First-principles data

La₂PtSe₄ (No. 14) by r2SCAN+rVV10 -> density 7.44 g/cm³, cohesive energy 5.40 eV/atom
Cs2CaCdBr6 (Fm-3m) by mBEEF -> formation energy -1.91 eV/atom
TiCu2 (Cmcm) by DFT (PBEsol) -> density of states within about 0.2 eV of the Fermi level 0.550 states/eV per atom, energy relative to the P6/mmm structure 5.04 meV/atom
ScRhPtAu (No. 47) by DFT (r2SCAN) -> volume 16.0 Å³/atom
ZnSn3Sb4 (R3m) by r2SCAN+rVV10 -> states at the Fermi level per eV per atom of its element (Zn 3d) 0.016, states at the Fermi level per eV per atom of its element (Sn 5s) 0.054, states at the Fermi level per eV per atom of its element (Sn 5p) 0.079, states at the Fermi level per eV per atom of its element (Sb 5s) 0.020, states at the Fermi level per eV per atom of its element (Sb 5p) 0.19
CoAgAl₃ (No. 156), tin-for-aluminum substitution (SnAl) (8-fold site), 1 out of 18 by DFT (PBEsol) -> density of states within about 0.4 eV of the Fermi level 0.296 states/eV per atom
Ba₂CuZn₄Ge₃ (No. 115) by DFT-LDA -> volume 19.6 Å³/atom
SrZnNBr (No. 166) by DFT (PBEsol) -> lowest optical phonon at the zone centre (negative if imaginary) -55.33 cm⁻¹, mean electronic relative permittivity 6.695, long-wavelength refractive index (mean over directions) 2.587
Ta₀.₅₆Sc₀.₄₄Ox glass by r2SCAN+rVV10 (remark: a learned potential made the glass; this method failed its lab check; its conductivities tend to be low) -> Allen-Feldman thermal conductivity at 300 K 0.839 W/(m K), thermal diffusivity at 300 K 0.348 mm²/s
CaLa₂Se₄ (No. 122) by DFT (r2SCAN) -> refractive indices for light polarised (across c) 2.760, refractive indices for light polarised (along c) 2.777
Ta₅Rh (No. 65) by PET-OMat-S (machine-learned potential) -> volume 17.5 Å³/atom
SrRuO₃ (No. 194) by SevenNet-l3i5 (machine-learned potential) -> volume 12.9 Å³/atom [measured: SrRuO3 (Pnma): volume = 12.08 Å³/atom (diffraction)]
Rb₂NaNiBr₆ (No. 166) by r2SCAN+U+rVV10 -> field gradient Vzz (Br) 25.1 ×10²¹ V/m², field gradient's asymmetry (Br) 0.01, quadrupole coupling size (Br) 187 MHz, highest NQR line (Br) 93.6 MHz
YScO₃ (No. 206), random mixed crystal by hybrid DFT (HSE06) -> calculated band gap with spin-orbit coupling 5.82 eV, calculated least direct gap 5.87 eV [measured: YScO3 (amorphous): band gap = 6.0 eV (film)]
Sn5Si3 (P-4m2), +2.25% shear strain between [110] and [001] by DFT (r2SCAN) -> mean distance to the nearest neighbour 2.617 Å, shortest distance from Sn to its first shell of neighbours 2.612 Å, longest distance from Sn to its first shell of neighbours 2.790 Å
FrCs3CuBr3 (Amm2) by PET-MAD-S 1.6 (machine-learned potential) -> formation energy -1.42 eV/atom